Simulation summary

HfTi2 (space group P-62m)
functional: DFT-LDA
mean density of states in a window of roughly ±0.2 eV centred on E_F: 0.995 states/eV per atom

triclinic C10H16N10OS2 (space group P-1, No. 2)
functional: r²SCAN+rVV10
hole eff. mass (17° from a): 9.0 m0
hole effective mass at 15° from the normal to the ac plane: 16 m0
hole effective mass m_h* at 18° from [001]: 25 m0

orthorhombic InLaO3 (space group Pnma, No. 62), La-on-In antisite
functional: r²SCAN with HSE06 band edges
number of unpaired electrons per defect of charge +1: 1
number of unpaired electrons per defect of charge 0: 0.00

SrSnO3 (space group R-3c)
functional: r2SCAN meta-GGA
remark: has imaginary modes
max. polar LO freq.: 745 1/cm

sodalite-type Ca4Al6O13 (100) on top of cubic LuNiSb (100)
functional: r²SCAN+rVV10
work of separation W_sep: 1.49 J m-2
shortest nearest-neighbor distance across the interface: 2.03 Å
interface dipole: -1.22 eV

orthorhombic Al5Co2Sr (space group Immm, No. 71)
functional: r2SCAN meta-GGA
elastic stiffness C44: 39.4 GPa
elastic stiffness C55: 52.3 GPa
elastic stiffness C66: 73.5 GPa

tetragonal GaMoNi (space group I4mm, No. 107)
functional: HSE06 hybrid DFT
heat of formation: -0.13 eV atom⁻¹

rhombohedral F6MgRb4 (space group R-3c, No. 167)
functional: r2SCAN meta-GGA
V_zz at the Mg nucleus: 0.032 ×10²¹ V/m²
(V_xx − V_yy)/V_zz at the Mg site: 0.00
absolute value of eQV_zz/h at the magnesium nucleus: 0.154 MHz
Mg NQR frequency ν_NQR (highest line): 0.046 MHz
V_zz at the F nucleus: 2.69 ×10²¹ V/m²
(V_xx − V_yy)/V_zz at the F site: 0.25

orthorhombic Al2PdRu (space group Pmma, No. 51)
functional: r2SCAN meta-GGA
volume per atom: 13.6 Å^3/atom

orthorhombic GaInN3Y (space group Imm2, No. 44)
functional: DFT (PBEsol)
electron band mass: 0.10 m0

zinc-blende InP, P-on-In antisite next to S incorporated on the P sublattice
functional: HSE06 hybrid DFT
binding energy E_b (P_In^0 + S_P^+ ⇌ (P_In–S_P)^+, positive means attraction): 1.02 eV

C4H8ClN5 (space group P-1)
functional: r²SCAN+rVV10 shifted to the HSE06 gap
n(589 nm) at 53° from the a axis: 1.53
index of refraction at 589 nm for light polarized 32° from the c-axis: 1.80
n(589 nm) at 43° from the a axis: 1.95

beta-LiZnPO4·H2O
functional: r2SCAN meta-GGA
volume per atom: 10.3 Å^3/atom
experiment: volume 10.40 Å³/atom (293 K, diffraction)

tetragonal ordered SrS0.5Se0.5 (space group P4/mmm, No. 123)
functional: OFR2
computed VBM–CBM gap: 2.42 eV

scheelite-type KO4Re(001) surface
functional: r²SCAN+rVV10
remark: about 1.2 eV less on a face of like energy
surface semi-local DFT electron affinity (EA): 3.50 eV
semilocal ionisation potential IP = E_vac − E_V: 8.01 eV

cubic Ag3Te4V (space group P-43m, No. 215)
functional: r²SCAN+rVV10
shortest V–Te bond length: 2.62 Å
shortest Ag–Te bond length: 2.70 Å